Calculated properties

| Formula | Space group | Case | Theory | Remark | Result | lab value |
|---|---|---|---|---|---|---|
| Zn2VN3 | Cmc2_1 | - | DFT-HSE06 | - | calculated least direct gap 2.53 eV | Zn2VN3 (alloy, P63mc): band gap 2.15 eV (film, optical transmittance edge) |
| NaUO3 | Pm-3m | - | DFT-PBEsol | - | lowest optical phonon at the zone centre (negative if imaginary) -66.50 cm⁻¹ | - |
| CrMn2AlC | P4/mmm | - | DFT-r2SCAN | - | field gradient Vzz (C) -1.16 ×10²¹ V/m²; field gradient's asymmetry (C) 0.51 | - |
| Sc5HfRu6 | Immm | - | DFT-r2SCAN | - | volume 16.4 Å³/atom | - |
| TiCu3 | Pmmn | - | DFT (LDA) | - | calculated band gap 0.00 eV | - |
| AlWN3 | Pmc2_1 | - | HSE06+BSE | - | binding energy of the lowest direct exciton 0.466 eV; energy of the lowest bright exciton 2.161 eV | - |
| Ag2In2SeS3 | Pm | - | DFT-PBEsol | - | bulk modulus 55 GPa | - |
| NaHgSbSe4 | I-4 | - | MACE-MPA-0 (machine-learned potential) | doubtful: it relaxed to a cell whose proportions differ from the given one's by over 8%; without LO-TO splitting | top optical phonon 230 cm-1 | - |
| Mo5Pt3 | Cmmm | - | DFT-PBEsol | - | energy of formation -0.22 eV/atom | - |
| CaHfS3 | Pnma | interstitial Hf | DD-RSH-CAM | further charges may be stable | transition level above valence band (+1/0) 2.51 eV; transition level below conduction band (+1/0) 0.07 eV | - |
| BaMgSbF | P4/nmm | - | r2SCAN+rVV10 | - | energy of formation -2.22 eV/atom | - |
| MgBeTe2 | I-42d | - | r2SCAN+rVV10 | - | electron mass (in the ab plane) 0.33 m_e; electron mass (along c) 0.54 m_e | - |
| HoB4 | P4/mbm | holes | r2SCAN with spin–orbit coupling | The undoped crystal's own electrons and holes change the coefficient by 10 μV/K or more up to 10²¹ per cm³ at 300 K, up to 10²¹ at 600 K and up to 10²¹ at 900 K, and the second set's often at heavier doping and lower temperature too. Those values hang on the overlap, and on giving electrons and holes the same relaxation time. r2SCAN can close a real gap | Seebeck coefficient at 600 K (doping 1e+18 per cm³) 2 μV/K; Seebeck coefficient at 600 K (doping 1e+19 per cm³) 2 μV/K; Seebeck coefficient at 600 K (doping 1e+20 per cm³) 2 μV/K; Seebeck coefficient at 600 K (doping 1e+21 per cm³) 6 μV/K | - |
| Ti2FeAl3 | R-3m | - | PET-OMat-S (machine-learned potential) | - | volume 15.1 Å³/atom | - |
| Ba3Lu4O9 | R3 | - | DFT-r2SCAN | - | shear modulus 57.8 GPa; Young's modulus 149 GPa; Poisson ratio 0.29; density 8.07 g/cm³; hydrostatic bulk modulus 120 GPa; universal anisotropy index 0.36 | - |
| Pb4CdTeS4 | Immm | - | DFT-r2SCAN | - | hole mass (harmonic mean over directions) 0.201 m_e | - |
| Ba2GeS4 | Ama2 | - | r2SCAN+rVV10 | - | mean electron mass 0.65 m_e | - |
| CuTi3S6 | R-3 | - | DFT-r2SCAN | - | plasma frequency 2.35 eV; rms Fermi velocity 3.14 ×10⁵ m/s; resistivity times mean free path 29.5 ×10⁻¹⁶ Ω m²; lowest plasma frequency 1.41 eV; highest plasma frequency 2.70 eV; resistivity times mean free path along best axis 22.6 ×10⁻¹⁶ Ω m² | - |
| Ti3Co2Pd2As4 | Pm | - | DFT-r2SCAN | - | calculated band gap 0.00 eV | - |
| Na2HfTe3 | C2/m | - | DFT-r2SCAN | - | energy of formation -1.11 eV/atom | - |
| SrHg4Cd | P-6 | - | DFT-r2SCAN | - | shear modulus 7 GPa; Young's modulus 20 GPa | - |
| Ca6Au2In | Immm | - | DFT-r2SCAN | - | magnetisation 0.004 T; spin polarisation at Fermi level -5 % | - |
| Be3ZnSe4 | P-43m | - | DD-r2SCANH | - | calculated band gap 4.00 eV | - |
| RuPtP | F-43m | - | DFT-r2SCAN | - | states at Fermi level with spin-orbit coupling 0.32 per eV per atom; cohesive energy with spin-orbit coupling 5.40 eV/atom | - |
| Bi2ZnTiO6 | Cm | n-type carriers | HSE06 with spin–orbit coupling | - | Seebeck coefficient at 900 K (doping 1e+18 per cm³) -547 μV/K; Seebeck coefficient at 900 K (doping 1e+19 per cm³) -350 μV/K; Seebeck coefficient at 900 K (doping 1e+20 per cm³) -170 μV/K | - |
| Sr2CaPd4In3 | P-4m2 | - | DFT-r2SCAN | - | states at the Fermi level per eV per atom of its element (Sr 4d) 0.48; states at the Fermi level per eV per atom of its element (Ca 3d) 0.36; states at the Fermi level per eV per atom of its element (Pd 4d) 0.22; states at the Fermi level per eV per atom of its element (In 5s) 0.079; states at the Fermi level per eV per atom of its element (In 5p) 0.81 | - |
| SmFe2Ge2 | I4/mmm | - | DFT-r2SCAN | - | reflectance (450 nm) 41 %; reflectance (550 nm) 44 %; reflectance (633 nm) 50 %; reflectance (650 nm) 51 % | - |
| MgMn6Ge6 | Immm | - | DFT-r2SCAN | - | plasma frequency 1.81 eV; rms Fermi velocity 2.36 ×10⁵ m/s; resistivity times mean free path 40.1 ×10⁻¹⁶ Ω m²; lowest plasma frequency 1.02 eV; highest plasma frequency 2.46 eV; resistivity times mean free path along best axis 23.8 ×10⁻¹⁶ Ω m² | - |
| Zn3BeSe4 | I-42m | bands: hse06, direction: fastest, kelvin: 300, field: 100, length: 50 | ensemble Monte Carlo (on r2SCAN's valleys corrected by HSE06) | - | mean velocity of electrons over their first 50 nm at 100 kV/cm 2.85 10⁷ cm/s; electron mobility along the field by Monte Carlo 670 cm²/(V s) | - |
| Si3BN5 | P-3 | - | DFT-r2SCAN | - | volume 10.3 Å³/atom | - |
| Li2Ti4O9(01-13) | P-3c1 | - | DFT-r2SCAN | - | surface energy 1.14 J/m2 | - |
| chalcopyrite CdSiP2 | - | r2SCAN-optimized structure | CAM-B3LYP | - | calculated band gap 4.67 eV | band gap 2.2 eV |